Computed values

At the DFT-r2SCAN level, SF₂ [P4₂/mnm] shows a volume of 22.8 Å³ per atom.

When SrZnO2 (Pnma) is measured, the volume is 13.90 Å³/atom (diffraction). At the DFT-r2SCAN level, SrZnO2 [Pnma] shows a volume of 13.8 Å³ per atom.

According to DFT-r2SCAN, Mg₂RhPt [P4/mmm] has a plasma frequency of 5.91 eV, a rms Fermi velocity of 7.96 ×10⁵ m/s, a resistivity times mean free path of 12.5 ×10⁻¹⁶ Ω m², a lowest plasma frequency of 5.40 eV, a highest plasma frequency of 6.15 eV and a resistivity times mean free path along best axis of 11.2 ×10⁻¹⁶ Ω m².

According to DFT-r2SCAN, Nb5W3 [P4/mmm] has an elastic constant (C11) of 350 GPa, an elastic constant (C12) of 154 GPa, an elastic constant (C13) of 159 GPa, an elastic constant (C33) of 333 GPa, an elastic constant (C44) of 37.8 GPa and an elastic constant (C66) of 34.6 GPa.

At the r²SCAN+rVV10 level, K₃CeU₂S₆ [C2/m] shows a hole mass (along b) of 1.6 m_e, a hole mass (along a) of 1.6 m_e and a hole mass (normal to the ab plane) of 41 m_e.

According to r²SCAN shifted to the HSE06 gap, Th2N2Se [P63/mmc] has a refractive index at 589 nm (across c) of 2.77 and a refractive index at 589 nm (along c) of 2.82.

According to DFT-r2SCAN, LaZrTa₃O₁₁ [C2] has an energy above hull of 0.0 meV/atom, a cohesive energy of 7.44 eV/atom, a density of 7.36 g/cm³ and a formation energy with spin-orbit coupling of -3.392 eV/atom.

According to DFT-PBEsol, C₄H₄As₈ [P2₁/c] (at 16 GPa) has a volume of 12.2 Å³ per atom.

According to PBEsol+DMFT, CuAl2-type Ta₂Ni [I4/mcm] has a largest lasting moment of a d shell in the paramagnet of 0.046 μB, a largest instantaneous moment of a d shell of 1.083 μB and a mass enhancement of the quasiparticles of 1.052.

According to r²SCAN+rVV10, Fr₂YAgCl₆ [Fm3̄m] has a distance to the next valence band of 0.00 eV.

According to DFT-r2SCAN, Y₃MgIr₂PtZn₂ [Amm2] has a plasma frequency of 3.43 eV, a rms Fermi velocity of 3.79 ×10⁵ m/s, a resistivity times mean free path of 17.2 ×10⁻¹⁶ Ω m², a lowest plasma frequency of 3.01 eV, a highest plasma frequency of 4.04 eV and a resistivity times mean free path along best axis of 12.3 ×10⁻¹⁶ Ω m².

At the DFT (LDA) level, a Cd dopant on a Tl site (Cd(Tl)) in Tl₂ZrBr₆ [C2/m] (1 in every 8 substituted) (remark: doubtful: it includes the strain energy of another functional's geometry) shows a substitution energy of 1.59 eV.

According to r²SCAN with spin–orbit coupling, CB electrons in alpha-ZnP₂ [P4₃2₁2] has a Seebeck coefficient at 900 K (doping 1e+18 per cm³) of -668 μV/K, a Seebeck coefficient at 900 K (doping 1e+19 per cm³) of -470 μV/K, a Seebeck coefficient at 900 K (doping 1e+20 per cm³) of -276 μV/K and a Seebeck coefficient at 900 K (doping 1e+21 per cm³) of -120 μV/K.

At the DFT-r2SCAN level, Ca₂ZnAsN [P2₁/m] shows an electronic permittivity of 7.75, an ionic permittivity of 8.94, a refractive index of 2.78, a birefringence of 0.394, a reflectance below the gap of 0.222 and an electronic polarisability of 16.2 Å³ per formula unit.

At the HSE06+D3 level, SiBr₃ [R3̄] (at the lattice parameters of SiI₃) shows a calculated band gap of 5.34 eV.

According to QSGW, SrMg₂Bi₂ [I4/mmm] (under biaxial strain of +2% in the (001) plane) (remark: doubtful: the step to a band edge, which was taken from another method's bands, may not hold here) has a calculated smallest direct gap of 0.437 eV.

According to rev-vdW-DF2, SrSnN₂ [I4̄2d] has a mean electron mass of 0.23 electron masses.

According to r²SCAN shifted to the HSE06 gap with spin–orbit coupling, K2UOSe3 [Immm] has a calculated onset above band gap of 0.09 eV, a direct absorption at 589 nm of 14 per μm and an efficiency of an ideal solar cell 0.5 μm thick by direct absorption of 27.9 %.

According to r²SCAN+rVV10 shifted to the HSE06 gap, BaLaCuTeSe₂ [Pnma] has a refractive index at long wavelengths of 2.77, an electronic permittivity of 7.69, a refractive index at 589 nm of 3.23, a birefringence at long wavelengths of 0.032, a birefringence at 589 nm of 0.093 and an onset of direct absorption at 1 per μm of 1.84 eV.

At the r²SCAN+rVV10 level, K₂Er₂NpSe₆ [C2/m] shows a mean electron mass of 6.10 electron masses.

At the DFT-PBEsol level, Y4Hf2As5P [Cm] (-1.2% uniaxial strain along [010]) shows a calculated band gap of 0.00 eV.

At the r²SCAN+rVV10 level, amorphous Ge₄₄S₂₃Te₂₂Se₁₁ (remark: a learned potential made the glass; this method failed its lab check; its conductivities tend to be low) shows a Allen-Feldman thermal conductivity at 300 K of 0.175 W/(m K) and a thermal diffusivity at 300 K of 0.125 mm²/s.

According to DFT (LDA), PbO [P6₃/mmc] has a lowest optical phonon at the zone centre (negative if imaginary) of -141.2 cm⁻¹.

According to DFT-r2SCAN, Sr₂PdCuAl₄ [Amm2] has a field gradient Vzz (Pd) of 6.77 ×10²¹ V/m², a field gradient's asymmetry (Pd) of 0.25, a quadrupole coupling size (Pd) of 108 MHz, a highest NQR line (Pd) of 32.0 MHz, a field gradient Vzz (Cu) of -1.92 ×10²¹ V/m² and a field gradient's asymmetry (Cu) of 0.96.

At the DFT-r2SCAN level, BaVAs₂O₈ [C2/m] (under biaxial strain of +1% in the (001) plane) shows a lattice constant a of 8.291 Å, a lattice constant b of 5.499 Å, a lattice constant c of 7.732 Å, a density of 4.407 g/cm³, a mean distance to the nearest neighbour of 1.797 Å and a shortest distance from V to its first shell of neighbours of 1.867 Å.

According to DFT-r2SCAN, the (100) surface of CrP2 [C2/m] (ending in P over P and Cr) has an outer atoms move out from slab middle (P) of -0.13 Å.

According to r²SCAN+rVV10, InF₃(011̄2) [R3̄c] with a WN(0001) [P6̄m2] overlayer (remark: this method failed a lab check: work of separation) has a work of separation of 2.39 J/m².

At the r²SCAN+rVV10 level, Cs₅S₂F [C2/c] shows a bulk modulus of 17 GPa.

According to HSEsol, Bi₂Mg₁₆Cd₇Te₂₃ [P1] has a calculated band gap with spin-orbit coupling of 0.80 eV and an energy above competing phases of 59 meV/atom.

According to r²SCAN+rVV10, CrTi₃Te₈ [R3̄m] has an exfoliation energy of 19.6 meV/Å², an exfoliation energy of 80 meV/atom, an exfoliation energy from a better stacking of 21.8 meV/Å², a layer states at Fermi level of 0.26 per eV per atom and a layer work function of 5.17 eV.

According to r²SCAN with HSE06's shift, amorphous Si₅₆C₄₄ (2.342 g/cm3) (remark: a learned potential made the glass; this method failed a lab check: refractive index) has a refractive index at 633 nm of 3.020.

At the r²SCAN+rVV10 level, Bi₂Sn₂Te₅ [P3̄m1] shows a highest phonon frequency of 142 cm-1, a mean phonon frequency of 81 cm-1, a Debye temperature of the mean phonon frequency of 155 K, a widest phonon gap of 0 cm-1, a zero point energy of 15.1 meV/atom and an isochoric specific heat at 298 K of 0.171 J/(g K).